First-principles data

r²SCAN+rVV10 predicts that CdBeO2 in Pna21 has a m_e* of 0.34 m0.

DD-r²SCANH with spin-orbit coupling predicts that 4H-PbI2 has a lowest direct band-to-band transition energy minus band gap in DD-r2SCANH of 0.00 eV.

r2SCAN meta-GGA gives CsRb2LuF6 in P21/c a calculated bandgap of 6.01 eV.

r2SCAN meta-GGA predicts that ZnThN2 in P4/nmm has a theoretical density of 9.10 g/cm³, a signed distance to the hull of all other phases (positive above) of 226 meV/atom and a crystal binding energy relative to isolated atoms of 5.13 eV atom⁻¹.

PET-MAD-S 1.6 (machine-learned potential) gives HfZr2NbN4 in P-6m2 a lowest zone-center optical phonon frequency (negative if imaginary) of 105.7 cm-1.

r²SCAN+rVV10 gives In2Po2Te in Imm2 a volume of 37.7 Å^3/atom.

r2SCAN meta-GGA predicts that SrPtIn3 in I4mm has a G of 20 GPa and an elastic modulus of 54 GPa.

rSCAN gives KO3Br in R3m (external pressure of 1.5 GPa) a calculated minimum direct band gap of 3.854 eV.

r2SCAN meta-GGA predicts that Ni3GaAl4Si in P3m1 has a bandwidth of hyperbolic dispersion of 0.00 eV, a chroma of 21, a L* colour parameter of 71, a CIELAB a* of 20, a CIE b* of 6 and a lowest plasma energy E_p over electric-field directions of 5.78 eV.

DFT (PBEsol) gives TaNbGe in P3m1 a volume of 17.8 Å^3/atom.

rev-vdW-DF2 gives a free-standing 2D crystal of Ge2BiSb3Te8 in Cm (number of layers: 1) a cleavage energy of 0.34 J/m^2.

r²SCAN, for the best-conducting or the mean polarisation gives YNi2 in Fd-3m a ħω_p of the lowest plasmon (most conductive polarisation or polarisation average) of 13.00 eV.

LDA (VWN) gives rorisite (CaFCl) in P4/nmm (at 2 GPa) a calculated minimum direct band gap of 5.325 eV.

In experiments on K3FeO2 (P41212), the volume is 21.39 Å³/atom (diffraction). r2SCAN meta-GGA predicts that K3FeO2 in P42/mnm has a volume of 22.2 Å^3/atom.

r2SCAN meta-GGA predicts that SrMg4P in Cmcm has a total magnetic moment per atom of 0.00 μB per atom.

r2SCAN meta-GGA gives HgZrV2O8 in I-4 an E_form of -2.45 eV atom⁻¹.

HSE06, on the structure from r²SCAN, of the electrons alone, at long wavelengths predicts that LuInF6 in R-3 has a n_HSE06 of 1.408 and a HSE06 birefringence of 0.006.

In experiments on unstrained NiSi2 (cubic, Fm-3m), the density is 4.83 g/cm³ (298 K). DFT (PBEsol) gives NiSi2 in Fm-3m (-0.75% uniaxial strain along [001]) a theoretical density of 4.880 g/cm³, a mean nearest-neighbour (NN) spacing of 2.333 Å, a minimum distance from Si to its nearest neighbors of 2.333 Å, a longest Si–X distance (X = first-shell neighbor) of 2.333 Å and a mean strain normal to the load axis of 0.323 %.

DFT (PBEsol) predicts that Sr3O2Te in P-3m1 has a calculated bandgap of 0.29 eV.

r2SCAN meta-GGA gives BaIrSbF in P4/nmm a theoretical density of 8.63 g/cm³, a signed distance to the hull of all other phases (positive above) of 21 meV/atom, a crystal binding energy relative to isolated atoms of 5.09 eV atom⁻¹ and a density of states at the Fermi level of 0.36 per eV per atom.

r2SCAN meta-GGA predicts that YbCuAs in P63/mmc has an E_form of -0.96 eV atom⁻¹.

G0W0 from r²SCAN gives antifluorite K2Se in Fm-3m (start: r²SCAN) a min. E_g^dir (G0W0, r2SCAN start) of 4.19 eV and a direct QP gap minus fundamental QP gap (G_0W_0 from r2SCAN) of 0.09 eV.

r2SCAN meta-GGA predicts that TaNF in I4/mmm has a volume of 13.5 Å^3/atom.

DFT (PBEsol) gives scheelite LuVO4 a high-frequency relative permittivity of 5.34, a lowest zone-centre optical mode frequency of 111 cm-1, a highest zone-centre phonon wavenumber with the longitudinal-optical (LO) correction of 897 cm-1 and a spectral width with ε′ < 0 between 770 and 1250 cm⁻¹ of 85 cm-1.